formula, space group, system, theory, remark, result, measured
RhSiSb, P4/nmm, -, r²SCAN+rVV10, -, density 7.97 g/cm³; energy above competing phases 250 meV/atom; cohesive energy 4.81 eV/atom; states at Fermi level 0.45 per eV per atom, -
Ba2AgSi3, Fddd, hole carriers, r²SCAN+SOC, "The undoped crystal's own electrons and holes change the coefficient by 10 μV/K or more up to 10¹⁹ per cm³ at 300 K, up to 10²⁰ at 600 K and up to 10²¹ at 900 K, and the second set's often at heavier doping and lower temperature too. Those values, of which some even have their sign reversed, hang on the gap, and on giving electrons and holes the same relaxation time. r2SCAN usually makes a gap too narrow", highest power factor over relaxation time (300 K) 13 ×10¹⁰ W/(m K² s); highest power factor over relaxation time (600 K) 15 ×10¹⁰ W/(m K² s), -
Ba2SnO3, Pnma, -, r²SCAN, -, energy above competing phases 0 meV/atom, -
C4H14Li2O12P4, C2/c, -, r²SCAN+rVV10, -, volume 9.3 Å³/atom, "volume = 9.78 Å³/atom (293 K, diffraction)"
Bi2O3 (bismuth trioxide), P2_1/c, "C_O, 4e site (0.22, 0.05, 0.34)", HSE, further charges may be stable, transition level above valence band (+4/-2) 2.23 eV; transition level below conduction band (+4/-2) 1.11 eV, -
MgZrCu4, F-43m, "V_Mg×, 24-atom cell, μi = μi(pure element)", GAM, -, formation energy 3.04 eV, -
tetragonal perovskite potassium niobium oxide, -, uniaxially strained by -2% along [001], HSE, -, lowest optical phonon at the zone centre (negative if imaginary) -160.6 cm⁻¹, -
LuP3O9 (lutetium metaphosphate), Cc, -, r²SCAN, -, elastic constant (C46) 8.4 GPa, -
SnPtS3Te, Pm, -, r²SCAN+D3(BJ), -, lattice constant a 5.816 Å; lattice constant b 3.736 Å; lattice constant c 6.405 Å; density 6.417 g/cm³; mean distance to the nearest neighbour 2.467 Å; mean distance from Te to its 3 nearest neighbours 2.705 Å, -
Sr6Sn2NF, Fm-3m, Mössbauer hyperfine parameters of 119Sn, r²SCAN+rVV10, -, isomer shift against CaSnO3 or SnO2 (Sn) 1.72 mm/s; quadrupole splitting (Sn) 0.00 mm/s, -
Sr2Sb2O7 (strontium pyroantimonate), Imma, hole carriers, r²SCAN+SOC, -, Seebeck coefficient at 300 K (doping 1e+18 per cm³) 656 μV/K; Seebeck coefficient at 300 K (doping 1e+19 per cm³) 458 μV/K; Seebeck coefficient at 300 K (doping 1e+20 per cm³) 265 μV/K; Seebeck coefficient at 300 K (doping 1e+21 per cm³) 95 μV/K, -
Pb2MnWO6 (lead manganese tungstate), C2/m, parallel spin alignment, LDA, -, volume 12.5 Å³/atom, -
Ti3AuN, Cmcm, -, r²SCAN, -, width of hyperbolic range 0.00 eV; mean interband ε2 from 800 to 2500 nm 35, -
Y3CuSiS7, P6_3, Si_Cu, r²SCAN with HSE06 band edges, further charges may be stable, emission width at 300 K (hole capture at charge +1) 0.36 eV, -
Hf2CrN3, Immm, -0.75% equibiaxial strain in (001), GGA-PBEsol, -, "density of states within about 0.2 eV of the Fermi level 0.304 states/eV per atom; spin polarisation near the Fermi level -23.72 %; largest spin moment on one atom 2.094 μB; energy relative to the unstrained cell 1.850 meV/atom; mean in-plane stress, positive in tension -3.898 GPa", -
Hf3V8Mo, P3m1, -, r²SCAN, -, nearest neighbours (V–V) 2.49 Å; nearest neighbours (V–Mo) 2.87 Å; nearest neighbours (Hf–V) 2.89 Å, -
LaNbRu, P4/nmm, -, r²SCAN, -, theoretical band gap 0.00 eV, -
Fe4Ti2O9, P-1, -, r²SCAN+U, -, bulk modulus 192 GPa, -
Cs2MnF5, P4/mmm, +0.5% biaxial strain in the (001) plane, PBEsol+DMFT, not the ground state, largest lasting moment of a d shell in the paramagnet 3.918 μB; largest instantaneous moment of a d shell 3.969 μB, -
Cs2GeP2, Ibam, -3.6% biaxial strain in the (100) plane, HSEsol+SOC, -, lowest optical phonon at the zone centre (negative if imaginary) 43.23 cm⁻¹, -
AgIn7, Fm-3m, -, r²SCAN, -, plasma frequency 8.64 eV; rms Fermi velocity 13.3 ×10⁵ m/s; resistivity times mean free path 9.17 ×10⁻¹⁶ Ω m², -
BaHgSbH, P4/nmm, on the lattice of BaHgAsH, PET-MAD-S 1.6 (machine-learned potential), -, lowest optical phonon at the zone centre (negative if imaginary) 50.46 cm⁻¹, -
Pt3Si, Pnma, "(100) surface, ending in 2 Pt over Si, 2 Pt and Si", r²SCAN, -, surface energy 1.76 J/m2, -
Li2TaNbO6, Amm2, "(001) in-plane biaxial strain of +1%, no out-of-plane cell relaxation", AM05, -, "energy relative to the unstrained cell 1.379 meV/atom; mean in-plane stress, positive in tension 1.860 GPa", -